1. Sr2MnHfO6 [I4/m, no. 87]: HSE06 hybrid DFT computed minimum direct energy gap 3.51 eV, computed band gap with SOC 3.50 eV
2. LiBaAgS2 [Cmme, no. 67]: HSE06 hybrid DFT computed minimum direct energy gap 2.42 eV, computed band gap with SOC 2.21 eV
3. barium digermanate [Cmce, no. 64]: HSE06 hybrid DFT computed minimum direct energy gap 3.97 eV, theoretical density 6.12 g/cm³, E_hull (compound itself excluded from the hull) 59 meV/atom
4. CsLiPbBr4 [P2_1/m, no. 11]: HSE06 hybrid DFT computed minimum direct energy gap 4.43 eV, computed band gap with SOC 3.66 eV, computed direct band gap with SOC 3.73 eV
5. RaPb2As2 [R-3m]: HSE06 hybrid DFT computed minimum direct energy gap 0.19 eV, computed band gap with SOC 0.06 eV, computed direct band gap with SOC 0.06 eV
6. Fr2PdPo2 [Immm, no. 71]: HSE06 hybrid DFT computed minimum direct energy gap 1.53 eV, computed band gap with SOC 0.22 eV, computed direct band gap with SOC 0.88 eV
7. BaP2S6 [C2/c]: HSE06 hybrid DFT computed minimum direct energy gap 3.32 eV, computed band gap with SOC 3.08 eV
8. CsSrBi [P4/nmm, no. 129]: HSE06 hybrid DFT computed minimum direct energy gap 1.46 eV, computed band gap with SOC 1.01 eV, computed direct band gap with SOC 1.01 eV
9. GaN5 [Cm, no. 8]: HSE06 hybrid DFT computed minimum direct energy gap 4.91 eV, computed band gap with SOC 4.63 eV, theoretical density 2.28 g/cm³, E_hull (compound itself excluded from the hull) 780 meV/atom
10. Pt2MoO7 [C2, no. 5]: HSE06 hybrid DFT computed minimum direct energy gap 1.22 eV
11. BaFe2(P2O7)2 [P-1]: HSE06 hybrid DFT computed minimum direct energy gap 4.16 eV
12. Sc3InO6 [Ia-3, no. 206]: HSE06 hybrid DFT computed minimum direct energy gap 4.76 eV
13. BaBiO2I [Cmcm, no. 63]: r2SCAN meta-GGA computed minimum direct energy gap 3.63 eV, computed band gap with SOC 3.13 eV
14. Cs6ZnFeO5 [Cm, no. 8]: HSE06 hybrid DFT computed minimum direct energy gap 2.63 eV
15. KZn4(BO3)3 [P2/c, no. 13], structure from r2SCAN relaxation: G0W0 from PBE computed minimum direct energy gap 5.69 eV
16. Cd4BeSe5 [I-4, no. 82]: HSE06 hybrid DFT computed minimum direct energy gap 1.97 eV, computed band gap with SOC 1.83 eV, computed direct band gap with SOC 1.83 eV
17. Cs2RhOCl5 [Cmcm, no. 63]: HSE06 hybrid DFT computed minimum direct energy gap 2.62 eV
18. MgAl2WN4 [P6_3/mmc, no. 194]: HSE06 hybrid DFT computed minimum direct energy gap 2.28 eV, theoretical density 6.58 g/cm³, E_hull (compound itself excluded from the hull) 155 meV/atom
19. arsenic dioxide [Pnma, no. 62]: HSE06 hybrid DFT computed minimum direct energy gap 5.73 eV, computed band gap with SOC 5.53 eV
20. Ba2Ta2S7 [C2/m, no. 12]: HSE06 hybrid DFT computed minimum direct energy gap 2.87 eV, computed band gap with SOC 2.73 eV, computed direct band gap with SOC 2.83 eV
21. CoGa2TeO8 [Cmmm, no. 65]: HSE06 hybrid DFT computed minimum direct energy gap 2.43 eV, computed band gap with SOC 2.39 eV
22. CsRbVSe3 [C2/m, no. 12]: r2SCAN+rVV10 computed minimum direct energy gap 0.85 eV
23. BaCeGeO5 [C2/c, no. 15]: HSE06 hybrid DFT computed minimum direct energy gap 4.20 eV, computed band gap with SOC 4.07 eV, computed direct band gap with SOC 4.07 eV
24. hafnium trisulphide [Cmcm, no. 63]: HSE06 hybrid DFT computed minimum direct energy gap 1.79 eV, computed band gap with SOC 1.79 eV, computed direct band gap with SOC 1.79 eV; vs expt.: HfS3 (ZrSe3 type, P21/m): optical gap 1.95 eV (diffuse reflectance spectroscopy); HfS3 (monoclinic ZrSe3-type, P21/m): smallest direct gap 2.3 eV (nanostructure, UV-vis-NIR absorption)
25. ZnSnSbP [I212121]: HSE06 hybrid DFT computed minimum direct energy gap 0.51 eV, computed band gap with SOC 0.38 eV
26. Ag3RhHfO5 [P-31m, no. 162]: r2SCAN meta-GGA computed minimum direct energy gap 0.98 eV
27. C16H13NO2S [Cc, no. 9]: HSE06 hybrid DFT computed minimum direct energy gap 3.21 eV, computed band gap with SOC 3.12 eV
28. Bi2Sn2Te5 [P-3m1]: HSE06 hybrid DFT computed minimum direct energy gap 0.62 eV, computed band gap with SOC 0.10 eV
29. nickel tantalate [P4_2/mnm, no. 136]: B3LYP computed minimum direct energy gap 4.71 eV
30. Na3LiPb2O6 [C2/m, no. 12]: HSE06 hybrid DFT computed minimum direct energy gap 2.82 eV, computed band gap with SOC 2.73 eV, computed direct band gap with SOC 2.82 eV
31. Li2ZnGe [F-43m, no. 216]: r2SCAN meta-GGA computed minimum direct energy gap 0.98 eV
32. Li2CaNpTe4 [P2/m, no. 10]: HSE06 hybrid DFT computed minimum direct energy gap 1.35 eV